Q: What does BEEF-vdW, under hydrostatic pressure give for chalcopyrite CuGaS2?
A: The compression modulus is 68 GPa.
In the lab, it shows a bulk modulus of 96 GPa.

Q: What does r2SCAN meta-GGA give for tetragonal RuAl14 (space group P4_2/mnm)?
A: The Ru 4d PDOS per atom integrated over occupied states is 7.7, the band center ε_4d − EF of occupied Ru states is -2.92 eV, the Al 3p PDOS per atom integrated over occupied states is 2.1 and the band center ε_3p − EF of occupied Al states is -4.50 eV.

Q: What does r2SCAN+rVV10 give for Fm-3m NaBr(100) on P63/mmc WSe2(0001)?
A: The interface separation energy is 0.238 J/m2, the shortest interfacial contact distance is 3.70 Å and the interface dipole potential is 0.0300 eV.

Q: What does r2SCAN+rVV10 shifted to the HSE06 gap give for triclinic C14H8S4 (space group P-1)?
A: The direct optical absorption onset E_onset at 1 μm⁻¹ is 2.81 eV, the computed onset–gap separation (E_onset − E_gap) is 0.04 eV, the direct optical absorption onset E_onset at 10 μm⁻¹ is 3.35 eV, the α_dir(589 nm) is 0.00 per μm and the limiting efficiency of a 0.5-micrometre-thick solar cell based on the direct absorption spectrum is 6.8 %.

Task: estimate the r2SCAN meta-GGA result for β-Mn-type Mo3Al2C.
Answer: average volume per atom 13.4 A^3/atom

Q: What does HSE06+BSE give for hexagonal ZrSiO4 (space group P6_3mc)?
A: The binding energy Eb of the lowest-energy direct exciton is 1.633 eV, the energy of the lowest optically active exciton is 4.931 eV and the BSE refractive index at 589 nm is 1.601.
Experiment gives ZrSiO4 (phase not stated) a refractive index of 2 (at 589 nm).

Q: What does r2SCAN meta-GGA give for 3C-SiC (+1% (110) biaxial strain)?
A: The density is 3.166 g/cc, the average nearest-neighbor distance is 1.892 Å, the minimum first-shell coordination distance d_min of Si is 1.892 Å, the d_max from Si to its first coordination shell is 1.903 Å and the εzz (z normal to the (110) plane) is -0.258 %.
Measurements on unstrained SiC (zincblende, F-43m) find a density of 3.17 g/cm³ (300 K).

Task: estimate the r2SCAN meta-GGA result for TiVP (space group Pnma).
Answer: color coordinate L* 79, redness (a*) 1, color parameter b* 3 and CIE 1976 a,b chroma 3

Q: What does r2SCAN meta-GGA give for monoclinic MnAl2Se2S2 (space group C2)?
A: The electron effective mass for density of states calculations is 2.2 m0, the effective density of states in the conduction band at room temperature is 8e+19 cm^-3, the splitting between the lowest CB and the next like-spin CB is 0.02 eV, the hole effective mass mp* is 3.5 m0, the density of states effective mass of holes is 4.1 m0 and the NV (300 K) is 2.1e+20 cm^-3.

Task: estimate the GGA-PBEsol result for Rb3CoH6 (space group Fm-3m).
Answer: median energy of optical transitions 6.199 eV, polycrystalline Poisson's ratio ν (Hill average) 0.245, vL (polycrystal) 3.633 km/s, polycrystalline transverse sound velocity 2.111 km/s and θD^el 283.3 K

Q: What does r2SCAN meta-GGA give for ZrFeSi2 (space group Pnma)?
A: The average Bader charge of Zr is 1.54 e, the average Bader charge of Fe is -0.65 e and the average Bader charge of Si is -0.44 e.

Q: What does r2SCAN meta-GGA give for hexagonal Ti6RhGe2 (space group P-62m)?
A: The average volume per atom is 16.2 A^3/atom.